With DFT (r2SCAN), we obtain for perovskite MnVO3 a maximum atomic magnetic moment μ_max of 3.90 Bohr magnetons, a saturation magnetization of 0.00 T and a lowest energy among non-FM spin configurations, referenced to FM of -1.1 meV per magnetic atom.
Calculations on Lu2Co3Si5 (P4/mnc) with DFT-PBEsol (remark: the magnetic order is undecided) yield a maximum atomic magnetic moment μ_max of 0.09 Bohr magnetons, a saturation magnetization of 0.01 T, a Fermi-level spin polarization magnitude of 8 % and a lowest energy among non-FM spin configurations, referenced to FM of 0.0 meV per magnetic atom.
Calculations on NbMnH (P4/nmm) with DFT (r2SCAN) yield a maximum atomic magnetic moment μ_max of 3.73 Bohr magnetons, a saturation magnetization of 0.00 T, a Fermi-level spin polarization magnitude of 0.0 % and a lowest energy among non-FM spin configurations, referenced to FM of -56 meV per magnetic atom.
Calculations on Li5Al2Cr3O10 (P-1) with DFT-PBE yield a maximum atomic magnetic moment μ_max of 2.32 Bohr magnetons, a saturation magnetization of 0.20 T and a lowest energy among non-FM spin configurations, referenced to FM of -91 meV per magnetic atom.
Calculations on CsCr(CO3)2 (R-3) with r²SCAN+U (remark: the magnetic order is undecided) yield a maximum atomic magnetic moment μ_max of 2.47 Bohr magnetons, a saturation magnetization of 0.25 T and a lowest energy among non-FM spin configurations, referenced to FM of 0.0 meV per magnetic atom.
Calculations on NaMgCrF6 (C2) with r²SCAN+U yield a maximum atomic magnetic moment μ_max of 2.37 Bohr magnetons, a saturation magnetization of 0.00 T and a lowest energy among non-FM spin configurations, referenced to FM of -7.3 meV per magnetic atom.
Calculations on Sr3Fe2O5 (Cmmm) with r²SCAN+U yield a maximum atomic magnetic moment μ_max of 3.37 Bohr magnetons, a saturation magnetization of 0.00 T and a lowest energy among non-FM spin configurations, referenced to FM of -102 meV per magnetic atom. Measurements on Sr3Fe2O5 (Immm) find an ordered moment of 2.76 μB (for Fe, at 1.4 K, by neutron diffraction, on a powder).
With r²SCAN+U, we obtain for MgFe(CO3)2 (R-3) (remark: the magnetic order is undecided) a maximum atomic magnetic moment μ_max of 3.51 Bohr magnetons, a saturation magnetization of 0.49 T and a lowest energy among non-FM spin configurations, referenced to FM of 0.0 meV per magnetic atom.
Calculations on ThFe2Co3 (Cmmm) with DFT (r2SCAN) yield a maximum atomic magnetic moment μ_max of 2.75 Bohr magnetons, a saturation magnetization of 1.18 T, a Fermi-level spin polarization magnitude of 62 % and a lowest energy among non-FM spin configurations, referenced to FM of 62 meV per magnetic atom.
Calculations on RbNiCrCl6 (R3) with r²SCAN+rVV10 yield a maximum atomic magnetic moment μ_max of 2.81 Bohr magnetons, a saturation magnetization of 0.28 T and a lowest energy among non-FM spin configurations, referenced to FM of 7 meV per magnetic atom.
With DFT (r2SCAN), we obtain for Mn2NiSi6 (Cmmm) a maximum atomic magnetic moment μ_max of 0.43 Bohr magnetons, a saturation magnetization of 0.00 T, a Fermi-level spin polarization magnitude of 0.0 % and a lowest energy among non-FM spin configurations, referenced to FM of -2 meV per magnetic atom.
With DFT (r2SCAN), we obtain for Cs2PdAuO4 (Amm2) (remark: the magnetic order is undecided) a maximum atomic magnetic moment μ_max of 0.30 Bohr magnetons, a saturation magnetization of 0.06 T, a Fermi-level spin polarization magnitude of 100 % and a lowest energy among non-FM spin configurations, referenced to FM of -0.3 meV per magnetic atom.